Computed values

HSE06+D3 predicts that H6Li2O6Pt in P-3 (-2.25% biaxial strain in the (0001) plane) has an a of 5.191 Å, a lattice parameter c of 4.520 Å, a density ρ of 4.895 g/cm3, a mean nearest-neighbour distance of 1.177 Å, a shortest H–neighbor distance in the first coordination shell of 0.972 Å and a maximum first-shell bond length around hydrogen of 0.972 Å. In experiments on unstrained H6Li2O6Pt (P-3), a = 5.341 Å.